DFT results

| formula | space group | case | functional | remark | result | expt. |
|---|---|---|---|---|---|---|
| zinc-blende ZnSe | - | biaxial ε_∥ = -1%, (111) plane | PBE | - | total energy per atom referenced to zero strain 1.806 meV atom⁻¹; average in-plane stress (σ_xx + σ_yy)/2 (tensile > 0) -1.211 GPa | - |
| HgCs2GeTe4 | I-42m | - | r²SCAN+rVV10 | - | theoretical E_g (direct) 1.13 eV | - |
| L21 AlPd2Hf | - | P = 8 GPa | PET-OMAD-S (machine-learned potential) | - | speed of sound (longitudinal, polycrystalline) 4.567 km/s; isotropic aggregate V_S 1.669 km/s; θ_D^el 227.2 K | AlPd2Hf (cubic Heusler, Fm-3m) at ambient pressure: Debye temperature 177 K (calorimetric, heat capacity) |
| Y-Sc-Ni compound YScNi | P4/mbm | - | r2SCAN | the magnetic order is undecided | maximum local magnetic moment 0.23 Bohr magnetons; magnetization 0.15 T; magnitude of the spin polarisation P at the Fermi energy 19 %; energy of the lowest non-ferromagnetic order relative to the ferromagnetic state 4 meV per magnetic atom | - |
| BiSbBr2F4 | P1 | - | r²SCAN+rVV10 | - | atomic volume 19 Å3/atom | - |
| Lu2Pt3Au3 | R-3m | - | r2SCAN | - | magnetic moment per atom 0.0 Bohr magnetons per atom | - |
| yttrium silver telluride YAgTe2 | P-42_1m | - | r²SCAN+rVV10 | - | atomic volume 29 Å3/atom | - |
| CrGeS3 | R-3 | - | PBE | - | atomic volume 22 Å3/atom | - |
| BaPt2O4 | Pnma | temperature: 300 | r2SCAN | - | maximum directional lattice thermal conductivity at 300 K from the Boltzmann transport equation with r2SCAN 20.53 W m-1 K-1; r2SCAN-BTE orientationally averaged lattice thermal conductivity at 300 K in the isotopically pure limit 11.00 W m-1 K-1; r2SCAN BTE 4ph share of heat-carrying phonon scattering at T = 300 K 4 %; phonon mean free path at 50% cumulative lattice thermal conductivity at 300 K (BTE, r2SCAN) 28.1 nm | - |
| lithium europium hydride LiEuH3 | Pm-3m | - | r²SCAN+rVV10 | - | maximum local magnetic moment 6.75 Bohr magnetons; magnetization 1.61 T; magnitude of the spin polarisation P at the Fermi energy 100 %; energy of the lowest non-ferromagnetic order relative to the ferromagnetic state 29 meV per magnetic atom | - |
| Mg2TiSnO6 | R3 | - | PBE | - | speed of sound (longitudinal, polycrystalline) 7.293 km/s; isotropic aggregate V_S 4.009 km/s; θ_D^el 595.8 K | - |
| Mg-In compound MgIn2 | I4_1/amd | - | PBE | - | magnetic moment per atom 0.0 Bohr magnetons per atom | - |
| CuLaO2 | C2/m | - | PBEsol | - | bulk modulus B 110 GPa | CuLaO2 (delafossite, R-3m): bulk modulus 154 GPa (powder, 298 K, 3rd-order Birch-Murnaghan fit, high-pressure XRD) |
| bismuth chromite | C2 | - | PBE+U | - | density 6.58 g/cc | BiCrO3 (perovskite, C2/c): density 8.715 g/cm³ (from unit-cell volume) |
| thorium beryllium gallium boride ThBeGa2B | I4mm | - | PBEsol with the coupling to phonons | - | Sommerfeld coefficient 5.98 mJ/(mol K²) | - |
| B8P7N | P3m1 | - | PBEsol | - | electron effective mass m* 0.52 m_0 | - |
| lead lanthanum niobium oxide Pb2LaNbO6 | Pmm2 | - | PBE0@PBE | - | theoretical energy gap 3.6 eV | - |
| Y2Br2Cl | C2/m | - | HSE06+D3 | - | magnetic moment per atom 0.0 Bohr magnetons per atom | - |
| mercury(I) bromide | I4/mmm | - | r²SCAN+D4 | - | lattice energy U_L 141.5 kJ/mol | - |
| niobium monoxide | Pm-3m | - | PET-OMAD-S (machine-learned potential) | - | atomic volume 12 Å3/atom | volume 12.44 Å³/atom (diffraction) |
| sodium copper hydride NaCuH3 | Pm-3m | - | r2SCAN | - | decomposition energy ΔE_d (compound minus competing phases) 54 meV atom⁻¹; density of states at the Fermi level 0.11 per eV per atom | - |
| zinc-blende aluminum arsenide | - | biaxial ε_∥ = -0.8%, (111) plane | PET-MAD-S 1.6 (machine-learned potential) | - | atomic volume 23 Å3/atom | unstrained AlAs (F-43m): volume 22.67 Å³/atom (diffraction) |
| Ti-Nb-Cu compound Ti2Nb12Cu | I4/mmm | - | r2SCAN | - | density 8.09 g/cc; decomposition energy ΔE_d (compound minus competing phases) 16 meV atom⁻¹; energy of cohesion 6.01 eV per atom; density of states at the Fermi level 1.32 per eV per atom | - |
| Ge2Sb2Se5 | P-3m1 | 2D sheet, 2 layers thick | rev-vdW-DF2 | - | cleavage energy 0.3 J m⁻² | - |
| ordered Zn0.75Cd0.25P2 | C222 | - | PET-OMAD-S (machine-learned potential) | - | isotropic aggregate V_S 2.846 km/s; θ_D^el 353.6 K | - |
| Tb3InN | Pm-3m | - | PBEsol, Reuss's bound at 300 K | - | PBEsol-calculated K_Reuss at 300 K 91.8 GPa | - |
| wurtz-stannite MgCu2SiS4 | - | - | phonons at Γ and the response to a field (r²SCAN) | - | static relative permittivity supplied to AMSET 8.0; effective polar optical phonon energy ħω_po 44 meV | - |
| mercurous molybdate | P2/c | - | r²SCAN+D4 | - | ΔE_f -1.4 eV per atom | - |
| Li5SbS4 | R-3m | - | HSE06 | - | theoretical E_g (direct) 1.90 eV | - |
| rubidium gold telluride RbAuTe | P6_3/mmc | - | PET-OMAD-S (machine-learned potential) | - | isotropic shear modulus μ (Hill approximation) 15.85 GPa; polycrystalline Young's modulus (Hill) 40.53 GPa; elastic stiffness constant C11 84.29 GPa; elastic stiffness constant C12 42.44 GPa; elastic stiffness constant C13 11.83 GPa; elastic stiffness constant C33 28.41 GPa | - |
| Li-Zn-In compound LiZnIn | Pnma | - | r2SCAN | - | atomic volume 18 Å3/atom | - |
| SrCdZnO3 | Cmcm | - | r2SCAN | - | atomic volume 16 Å3/atom | - |